Simulation summary

Mn6PtGa in No. 187
functional: r2SCAN
theoretical density: 8.39 g/cm³
crystal binding energy relative to isolated atoms: 3.79 eV per atom
density of states at the Fermi level: 0.44 per eV per atom

CaMg2As2 in No. 164
functional: HSE06
average volume per atom: 23 Å³ per atom
experiment: volume 23.26 Å³/atom (diffraction)

Mg2Co3Cu in No. 194
functional: PBE
magnetic moment: 0.7 Bohr magnetons per atom

hcp Mg
functional: PET-MAD-S 1.6 (machine-learned potential)
compression modulus: 38 GPa
experiment: bulk modulus 34.1 GPa (hcp)

NaGe6As6 in C2/m
functional: r2SCAN+rVV10
current spin polarization (I_maj − I_min)/(I_maj + I_min): 0.0 %
RMS Fermi velocity v_F,rms: 4.33 10⁵ m/s
lowest plasma frequency ω_p along any direction: 1.74 eV
bulk resistivity times mean free path, ρ_0λ: 38.7 10⁻¹⁶ Ω m²
resistivity–mean free path product along the most favorable axis: 24.2 10⁻¹⁶ Ω m²
resistivity–mean free path product along the least favorable axis: 67.9 10⁻¹⁶ Ω m²

W2HfS3Se3, 2D sheet
functional: GLLB-SC
theoretical lowest direct bandgap: 0.899 eV

PbSiF6 in No. 225
functional: r2SCAN
E_f: -3.1 eV per atom

CsCu3S2 in No. 164
functional: HSE06
theoretical electronic band gap: 2.6 eV

AlSb with 33% AlAs, doped with 10^18.93 cm⁻³ Zn, grown at 750 °C with anion share 0.5
functional: VASP (PBEsol with hybrid band edges)
log10 hole carrier concentration (cm-3): 18.71
acceptor transition level relative to the VBM: 0.0537 eV
thermodynamic supersaturation: -0.157 eV

Sn2Si in No. 141
functional: PBEsol
single-crystal elastic constant C33: 103.5 GPa
single-crystal elastic constant C44: 34.23 GPa
maximum phonon frequency at Γ (simulation cell): 237.7 1/cm
ΔE_mix vs. I41/amd Sn and I41/amd Si: 98.36 meV/atom
ν (Hill average): 0.269
v_L (polycrystal): 4.216 km/s

antifluorite Li2Se in Fm-3m, -2% biaxial strain in the (111) plane
functional: PBE+D3(BJ)
average volume per atom: 16 Å³ per atom
experiment: unstrained Li2Se (Fm-3m): volume 18.05 Å³/atom (diffraction)

SrYbGa4 in P6/mmm
functional: r2SCAN
site magnetic moment (max.): 0.22 μB
saturation magnetic polarisation J_s: 0.02 T
absolute spin polarisation at the Fermi level: 57 %
min(E_non-FM) − E_FM: 1 meV per magnetic atom

B2 ScIr
functional: linear response in PBEsol
electron-phonon mass enhancement parameter λ: 0.04

BaNb4O5F in No. 123
functional: linear response in r2SCAN
λ_ep (r2SCAN): 0.30

Ni3Zn3In2 in No. 25
functional: MACE-MPA-0 (machine-learned potential)
minimum optical phonon frequency ω_min at the Γ point (imaginary modes negative): 70.32 1/cm

Li3Zn2SbO6 in No. 12
functional: r2SCANh
average volume per atom: 10 Å³ per atom

Hf2N2S in No. 164, at 9 GPa
functional: PBEsol
average volume per atom: 13 Å³ per atom

tetragonal SnO, 2D sheet, 3 layers
functional: r2SCAN+rVV10
cleavage energy: 0.5 J m-2

MgSe in No. 36
functional: LDA
harmonic mean of the directional hole effective masses: 0.470 mₑ

Zn2VO(PO4)2 in No. 108
functional: r2SCAN+U
magnetic moment: 0.0 Bohr magnetons per atom

Mg4Ni3O8 in No. 139
functional: r2SCAN+U+rVV10
E_f: -2.1 eV per atom

TlCuW2O8 in P2
functional: HSE06
theoretical minimum direct energy gap: 0.78 eV

LiN3 in No. 166
functional: PBEsol
electron effective mass m*: 1.62 mₑ

L12 YPt3 in Pm-3m
functional: PBEsol
resistivity ρ at 300 K: 14 μΩ-cm